r2SCAN+U run on AlO6SbV [P42nm], 300 K finished: phononic part of the thermal conductivity for heat flow along the crystallographic a axis = 20 W/(m K), κ_lat (b axis) = 20 W/(m K), κ_lat (c axis) = 23 W/(m K)
r2SCAN+U run on CoCu2O3 [Pmmn], 600 K finished: phonon thermal conductivity = 6.5 W/(m K), lattice thermal conductivity κl in the absence of isotopic disorder = 6.6 W/(m K), polycrystalline lattice thermal conductivity (100 nm grain size) = 4.5 W/(m K), phonon thermal diffusivity Dph = 1.7 mm²/s, CV per unit volume = 3.87 MJ/(m³ K), heat-capacity-weighted anharmonic linewidth (% of frequency) = 4.1
r2SCAN+U run on AgCrF4O [P-1], 300 K (remark: metallic, and in good metals electrons carry most of the heat; the lattice part leaves out scattering by electrons, so may be too high) finished: phonon thermal conductivity = 3.4 W/(m K), lattice thermal conductivity κl in the absence of isotopic disorder = 3.4 W/(m K), polycrystalline lattice thermal conductivity (100 nm grain size) = 3.0 W/(m K), phonon thermal diffusivity Dph = 1.2 mm²/s, CV per unit volume = 2.72 MJ/(m³ K), heat-capacity-weighted anharmonic linewidth (% of frequency) = 5.9
r2SCAN+rVV10 run on HfS2 [R-3m], at 600 K finished: phononic part of the thermal conductivity for heat flow along the crystallographic a axis = 8.2 W/(m K), κ_lat (b axis) = 8.2 W/(m K), κ_lat (c axis) = 1.0 W/(m K)
r²SCAN run on alpha-AlH3, 300 K finished: phonon thermal conductivity = 100 W/(m K), lattice thermal conductivity κl in the absence of isotopic disorder = 100 W/(m K), polycrystalline lattice thermal conductivity (100 nm grain size) = 47 W/(m K), phonon thermal diffusivity Dph = 54 mm²/s, CV per unit volume = 1.91 MJ/(m³ K), heat-capacity-weighted anharmonic linewidth (% of frequency) = 0.65
r2SCAN+rVV10 run on CuPS4 [C2/c], 300 K finished: phononic part of the thermal conductivity for heat flow along the crystallographic a axis = 5.6 W/(m K), κ_lat (b axis) = 0.47 W/(m K), κ_lat (c axis) = 0.67 W/(m K)
r²SCAN run on AsBiO5Sr [P-1], 300 K finished: phononic part of the thermal conductivity for heat flow along the crystallographic a axis = 3.0 W/(m K), κ_lat (b axis) = 2.6 W/(m K), κ_lat (c axis) = 3.2 W/(m K)
r2SCAN+U run on MnO6PdTe [P-31c], 600 K finished: phonon thermal conductivity = 6.0 W/(m K), lattice thermal conductivity κl in the absence of isotopic disorder = 6.0 W/(m K), polycrystalline lattice thermal conductivity (100 nm grain size) = 4.4 W/(m K), phonon thermal diffusivity Dph = 1.8 mm²/s, CV per unit volume = 3.26 MJ/(m³ K), heat-capacity-weighted anharmonic linewidth (% of frequency) = 1.8
r²SCAN run on AlCaInS4 [Cmcm], 600 K finished: phonon thermal conductivity = 2.2 W/(m K), lattice thermal conductivity κl in the absence of isotopic disorder = 2.2 W/(m K), polycrystalline lattice thermal conductivity (100 nm grain size) = 1.8 W/(m K), phonon thermal diffusivity Dph = 1.3 mm²/s, CV per unit volume = 1.66 MJ/(m³ K), heat-capacity-weighted anharmonic linewidth (% of frequency) = 5.0
r2SCAN+rVV10 run on BiS6Y3 [R-3], 300 K finished: phonon thermal conductivity = 3.1 W/(m K), lattice thermal conductivity κl in the absence of isotopic disorder = 3.2 W/(m K), polycrystalline lattice thermal conductivity (100 nm grain size) = 1.8 W/(m K), phonon thermal diffusivity Dph = 2.1 mm²/s, CV per unit volume = 1.47 MJ/(m³ K), heat-capacity-weighted anharmonic linewidth (% of frequency) = 1.8
r²SCAN run on Hf2Mg3N6Zr [C2/m], 600 K finished: phononic part of the thermal conductivity for heat flow along the crystallographic a axis = 6.7 W/(m K), κ_lat (b axis) = 6.3 W/(m K), κ_lat (c axis) = 4.6 W/(m K)
r²SCAN run on Ba4O6Zr [R-3c], 300 K finished: phononic part of the thermal conductivity for heat flow along the crystallographic a axis = 1.8 W/(m K), κ_lat (b axis) = 1.8 W/(m K), κ_lat (c axis) = 2.7 W/(m K)
r²SCAN run on BaCoPr2S5 [I4/mcm], 300 K finished: phonon thermal conductivity = 1.5 W/(m K), lattice thermal conductivity κl in the absence of isotopic disorder = 1.5 W/(m K), polycrystalline lattice thermal conductivity (100 nm grain size) = 1.2 W/(m K), phonon thermal diffusivity Dph = 0.93 mm²/s, CV per unit volume = 1.63 MJ/(m³ K), heat-capacity-weighted anharmonic linewidth (% of frequency) = 3.2
r²SCAN run on As4BeSn2Zn [I-4], 300 K finished: phonon thermal conductivity = 18 W/(m K), lattice thermal conductivity κl in the absence of isotopic disorder = 19 W/(m K), polycrystalline lattice thermal conductivity (100 nm grain size) = 6.9 W/(m K), phonon thermal diffusivity Dph = 12 mm²/s, CV per unit volume = 1.59 MJ/(m³ K), heat-capacity-weighted anharmonic linewidth (% of frequency) = 0.44
r²SCAN run on alpha-AgS2Sb [C2/c], 300 K finished: phononic part of the thermal conductivity for heat flow along the crystallographic a axis = 0.88 W/(m K), κ_lat (b axis) = 0.58 W/(m K), κ_lat (c axis) = 0.82 W/(m K) [experiment: AgS2Sb (alloy, Fm-3m): thermal conductivity = 0.4 W/(m K) (300 K)]
r2SCAN+U run on MnO4Ru [I41md], 300 K finished: phononic part of the thermal conductivity for heat flow along the crystallographic a axis = 26 W/(m K), κ_lat (b axis) = 26 W/(m K), κ_lat (c axis) = 36 W/(m K)
r2SCAN+rVV10 run on PrRbS2 [R-3m], 300 K finished: phononic part of the thermal conductivity for heat flow along the crystallographic a axis = 4.3 W/(m K), κ_lat (b axis) = 4.3 W/(m K), κ_lat (c axis) = 2.5 W/(m K)
r²SCAN run on hexagonal FeGe, 600 K (remark: metallic, and in good metals electrons carry most of the heat; the lattice part leaves out scattering by electrons, so may be too high) finished: phonon thermal conductivity = 4.2 W/(m K), lattice thermal conductivity κl in the absence of isotopic disorder = 4.3 W/(m K), polycrystalline lattice thermal conductivity (100 nm grain size) = 3.5 W/(m K), phonon thermal diffusivity Dph = 1.5 mm²/s, CV per unit volume = 2.77 MJ/(m³ K), heat-capacity-weighted anharmonic linewidth (% of frequency) = 2.8
r²SCAN run on GeNaNd3S7 [P63], 600 K finished: phonon thermal conductivity = 1.2 W/(m K), lattice thermal conductivity κl in the absence of isotopic disorder = 1.2 W/(m K), polycrystalline lattice thermal conductivity (100 nm grain size) = 0.97 W/(m K), phonon thermal diffusivity Dph = 0.66 mm²/s, CV per unit volume = 1.81 MJ/(m³ K), heat-capacity-weighted anharmonic linewidth (% of frequency) = 3.9
r2SCAN+U run on Mn2CrSbO6 [P21/c], at 600 K finished: phonon thermal conductivity = 2.3 W/(m K), lattice thermal conductivity κl in the absence of isotopic disorder = 2.3 W/(m K), polycrystalline lattice thermal conductivity (100 nm grain size) = 2.0 W/(m K), phonon thermal diffusivity Dph = 0.65 mm²/s, CV per unit volume = 3.61 MJ/(m³ K), heat-capacity-weighted anharmonic linewidth (% of frequency) = 6.9
r²SCAN run on post-perovskite F3NaZn [Cmcm], 300 K finished: phonon thermal conductivity = 2.8 W/(m K), lattice thermal conductivity κl in the absence of isotopic disorder = 2.8 W/(m K), polycrystalline lattice thermal conductivity (100 nm grain size) = 2.5 W/(m K), phonon thermal diffusivity Dph = 0.86 mm²/s, CV per unit volume = 3.24 MJ/(m³ K), heat-capacity-weighted anharmonic linewidth (% of frequency) = 5.5
r2SCAN+U run on Cr2InMnO6 [P1], 600 K finished: phononic part of the thermal conductivity for heat flow along the crystallographic a axis = 5.1 W/(m K), κ_lat (b axis) = 4.8 W/(m K), κ_lat (c axis) = 5.2 W/(m K)
r²SCAN run on CuInHfS4 [Imma], at 300 K finished: phononic part of the thermal conductivity for heat flow along the crystallographic a axis = 4.2 W/(m K), κ_lat (b axis) = 2.9 W/(m K), κ_lat (c axis) = 3.2 W/(m K)
r²SCAN run on BaN2Zr [P4/nmm], 600 K finished: phonon thermal conductivity = 2.5 W/(m K), lattice thermal conductivity κl in the absence of isotopic disorder = 2.6 W/(m K), polycrystalline lattice thermal conductivity (100 nm grain size) = 2.2 W/(m K), phonon thermal diffusivity Dph = 1.2 mm²/s, CV per unit volume = 2.14 MJ/(m³ K), heat-capacity-weighted anharmonic linewidth (% of frequency) = 4.8